1. alpha-In2CdSe4: r2SCAN+rVV10 calculated density 5.46 g/cc, signed distance to the hull of all other phases (positive above) -21 meV/atom, atomisation energy per atom 3.20 eV per atom [experimental value: density = 5.54 g/cm³ (direct experimental density, not x-ray)]
2. ThSc3PbBi3 (R3m): PBEsol with the coupling to phonons Sommerfeld constant γ 5.77 mJ/(mol K²)
3. 2H-SnS2 (P-3m1), two-dimensional structure, 1 layer thick: revPBE calculated lowest direct band-gap energy E_dir 1.889 eV [experimental value: bulk SnS2 (CdI2 type, P-3m1): smallest direct gap = 2.88 eV (single crystal, forbidden direct transitions, optical absorption)]
4. rocksalt YTe (Fm-3m), compare: structure: RPBE against the same structure ΔE (RPBE) relative to the lower-lying structure in the trial report 39 meV/atom
5. PtSrP (P6_3/mmc), (10-12) face: r2SCAN vacuum work function 3.55 eV
6. Ca3Zr2Nb2N8 (C2): LDA calculated direct band gap 1.16 eV
7. CuRu (P-6m2): r2SCAN room-temperature resistivity 16.6 μΩ cm
8. Zn3Hf (I4/mmm), using the HfAl3 cell parameters: PBEsol DOS within ~0.2 eV of E_F 0.892 states/eV per atom, mean Fermi velocity ⟨v_F⟩ 4.351 10⁵ m/s, directionally averaged bare plasma frequency 5.973 eV, intraband plasma frequency ω_p (E ∥ ab) 5.872 eV, c-axis Drude plasma frequency 6.171 eV, bulk resistivity × MFP, directional mean 7.730 10⁻¹⁶ Ω m²
9. ZnMgTe2 (Pmc2_1): PBE low-frequency dielectric constant 9.7
10. wurtzite ZnSe (P6_3mc), uniaxial [0001] strain of -0.8%: PBE avg. transverse strain ε_T 0.187 %
11. Pd2LaGe2 (I4/mmm): r2SCAN+SOC (remark: doubtful: it includes the strain energy of another functional's geometry) E_f -0.89 eV per atom
12. GaBNSb (R3m): optB88-vdW E_f 0.06 eV per atom
13. AgCuAl3 (P3m1): SevenNet-l3i5 (machine-learned potential) V/N 16.7 Å3/atom
14. YSe (Fm-3m), using the YS cell parameters: PBEsol calculated energy gap 0.00 eV [experimental value: unstrained YSe (Fm-3m): band gap = 0 eV (a metal, no gap)]
15. Mn2Cu2O5 (C2/m): r2SCAN largest site-resolved magnetic moment 2.93 Bohr magnetons, saturation magnetic polarisation J_s 0.58 T, abs(P(E_F)) 100 %, FM stabilisation energy against the most favourable competing order 8 meV per magnetic atom
16. CaIn2P2 (R-3m): r2SCAN V/N 24.8 Å3/atom [experimental value: CaIn2P2 (P63/mmc): volume = 24.39 Å³/atom (90 K, diffraction)]
17. MnAcO3 (Imma): r2SCAN+U V/N 12.6 Å3/atom
18. AlAg (P-3m1): LDA V/N 15.8 Å3/atom [experimental value: AlAg (R-3m): volume = 17.18 Å³/atom (diffraction)]
19. Fr2PoI4Br2 (I4/mmm): HSE06 calculated energy gap 2.33 eV
20. Ge2BiSb3Te4Se4 (Cm): optB88-vdW (remark: doubtful: it includes the strain energy of another functional's geometry) E_f -0.08 eV per atom
21. OsBr4 (Cmmm): r2SCAN calculated density 5.70 g/cc, signed distance to the hull of all other phases (positive above) -96 meV/atom, atomisation energy per atom 2.94 eV per atom
22. PtScAs (F-43m): a learned potential energy difference E(lowest other structure found) − E(crystal) with both relaxed by an ML potential instead of DFT 15 meV/atom
23. ZnNiGe (Cmce): r2SCAN modulus of rigidity 35 GPa, modulus of elasticity in tension 94 GPa
24. Sn2ZnPt2Mg (I-42d): r2SCAN+rVV10 solar absorptance of a flat surface 23 %